DFT results

According to r²SCAN, Rb2Bi2Ga2O7 (P-3m1) has a mean Bader charge (Rb) of 0.87 e, a mean Bader charge (Bi) of 1.71 e, a mean Bader charge (Ga) of 1.94 e and a mean Bader charge (O) of -1.29 e.

According to r2SCAN+rVV10, LaRh(010) [Cmcm] on top of Ca2ZnN2(001) [I4/mmm] (remark: this method failed a lab check: work of separation) has a work of separation of 0.93 J/m².

According to HSE06, InB4N5 (Imm2) (at a pressure of 1.5 GPa) has a calculated smallest direct gap of 3.539 eV.

According to MACE-MPA-0 (machine-learned potential), LaNiSn (P-62m) has a volume of 22 Å³ per atom.

At the r2SCAN+rVV10 level, RbAgUS3 (Cmcm) shows a largest spin moment within a sphere of 1.94 μB, a mean spin splitting in the top 1 eV of filled states of 0.089 eV and a mean spin splitting in the bottom 1 eV of empty states of 0.15 eV.

At the r²SCAN level, Ti6NS2 (C2/m) shows an interband ε2 (3 eV) of 13 and an interband ε2 (5 eV) of 8.7.

At the PBEsol level, OsTlI6 (R-3m) shows a density of states within about 0.4 eV of the Fermi level of 0.674 states/eV per atom and a largest spin moment on one atom of 0.737 μB.

At the r²SCAN level, LaCo2Al2B (P4/mmm) shows an absorption of a small sphere in water (400 to 700 nm) of 15 μm²/μm³ and an absorption of a small sphere in water (700 to 1350 nm) of 7.3 μm²/μm³.

According to r2SCAN+D4, SrMgO2 (P3_121) has a lowest optical phonon at the zone centre (negative if imaginary) of 63.63 cm⁻¹, a mean electronic relative permittivity of 3.129, a long-wavelength refractive index (mean over directions) of 1.769 and a birefringence (extraordinary less ordinary index) of 0.009.

According to r²SCAN, CrTaO4 (P-42_1m) has a formation energy of -2.8 eV per atom.

At the r²SCAN level, CoRuTe4 (P2_1/c) (remark: metallic, and in good metals electrons carry most of the heat) shows a bulk over shear modulus of 1.37, a longitudinal sound speed of 4.42 km/s, a transverse sound speed of 2.68 km/s, a mean sound speed of 2.97 km/s, a Debye temperature of 315 K and a minimum lattice thermal conductivity of 0.69 W/(m K).

At the r²SCAN level, Ba2Cu2SeSF2 (P4mm) shows a rms displacement at 298 K (Ba, c) of 0.100 Å, a rms displacement at 298 K (Ba, perpendicular to c) of 0.092 Å, a rms displacement at 298 K (Cu, c) of 0.131 Å, a rms displacement at 298 K (Cu, perpendicular to c) of 0.186 Å, a rms displacement at 298 K (Se, c) of 0.117 Å and a rms displacement at 298 K (Se, perpendicular to c) of 0.099 Å.

At the r²SCAN level, Y2NiAuGa4 (Amm2) shows a shear modulus of 61.1 GPa, a Young's modulus of 153 GPa, a Poisson ratio of 0.25, a density of 8.21 g/cm³, a hydrostatic bulk modulus of 103 GPa and a universal anisotropy index of 0.42.

At the r²SCAN level, Ba6CuAu (P-31c) shows a net spin moment (with spin-orbit coupling) of 0.52 μB per formula unit.

According to r²SCAN, PbZnUO5 (C2/c) has an electron mass (at 6° from the normal to the ab plane) of 16 m_e, an electron mass (along b) of 21 m_e and an electron mass (at 6° from a) of 23 m_e.

According to r2SCAN+U, KTl2Co2F7 (C2) has a Neel temperature of 80 K, a mean field temperature of 152 K, a Curie Weiss temperature of -157 K, a magnon bandwidth of 26 meV and a fastest magnon speed of 10 km/s.

At the r²SCAN level, LaMn2GeSi (I4mm) shows a shear modulus of 62.4 GPa, a Young's modulus of 149 GPa, a Poisson ratio of 0.20, a density of 6.07 g/cm³, a hydrostatic bulk modulus of 82.4 GPa and a universal anisotropy index of 0.11.

According to rVV10, tetragonal scheelite BiVO4 has a volume of 13 Å³ per atom. Measurements on BiVO4 (Pbcn) find a volume of 13.46 Å³/atom (diffraction).

At the MACE-MPA-0 (machine-learned potential) level, Cu4AgSn (C2) shows a bulk modulus of 109 GPa.

At the r²SCAN level, Ca2YZn9 (R-3m) shows an absorption of a small sphere in water (400 to 700 nm) of 21 μm²/μm³ and an absorption of a small sphere in water (700 to 1350 nm) of 3.7 μm²/μm³.

At the r2SCAN+U level, Cs3BaNi2F9 (P-3m1) shows a volume of 17 Å³ per atom.

According to r2SCAN+rVV10, Fd-3m LaPt2(111) on Fm-3m Ar(111) has a shortest distance across of 3.56 Å and an interface dipole of 0.58 eV.

At the r2SCAN+rVV10 level, C8H12CdN10O2 (Cc) shows an elastic constant (C46) of 2.9 GPa.

According to HSE06, Hf2ZrO3 (P-62m) (temperature: 300) (remark: k-mesh untested) has a lattice thermal conductivity in its best direction at 300 K by the Boltzmann equation in HSE06 of 26.08 W/(m K), a mean lattice thermal conductivity with one isotope of each element at 300 K by the Boltzmann equation in HSE06 of 26.39 W/(m K), a lattice thermal conductivity along a at 300 K by the Boltzmann equation in HSE06 of 26.08 W/(m K), a lattice thermal conductivity along b at 300 K by the Boltzmann equation in HSE06 of 26.08 W/(m K) and a lattice thermal conductivity along c at 300 K by the Boltzmann equation in HSE06 of 23.30 W/(m K).

At the r2SCAN+rVV10 level, CaSnO3(01-12) [R-3] on top of CuInS2(101) [I-42d] shows a work of separation of 0.860 J/m², a shortest distance across of 2.09 Å and an interface dipole of -1.49 eV.

At the r2SCAN+rVV10 level, Tl2CmP2S7 (C2/m) shows an electron density of states mass of 1.8 m_e, an effective density of conduction states at 300 K of 5.9e+19 per cm³, a distance to the next conduction band of its spin of 0.06 eV, a hole mass of 1.2 m_e, a hole density of states mass of 2.7 m_e and an effective density of valence states at 300 K of 1.1e+20 per cm³.

According to r2SCAN + SOC, holes in the valence band of Ca4Sb2S (I-42d) has a highest power factor over relaxation time (with a coefficient of at least 100 microvolt per K, 300 K) of 2.7 ×10¹⁰ W/(m K² s).

According to r²SCAN, PtSnSe (Pca2_1) (T = 300 K) has a median free path (heat carriers) of 110 nm, a median speed (heat carriers) of 2.2 km/s and a median lifetime (heat carriers) of 48 ps.

At the r²SCAN level, BaNbS3 (P6_3/mmc) shows a calculated band gap of 0.0 eV.

According to PET-OMat-S (machine-learned potential), Sc2AgZn (Cmcm) has a shear modulus (Hill average) of 35.52 GPa, a Young's modulus (Hill average) of 92.00 GPa, a Poisson's ratio (Hill average) of 0.295, a longitudinal speed of sound in a polycrystal of 4.680 km/s, a transverse speed of sound in a polycrystal of 2.524 km/s and an elastic Debye temperature of 311.2 K.

At the r²SCAN level, LuTc2GeC (Cmcm) shows a bulk modulus of 179 GPa.

At the r2SCAN+D3(BJ) level, rocksaline MgMoN2 ((10-10) in-plane biaxial strain of +4.5%) shows a static dielectric constant of 17.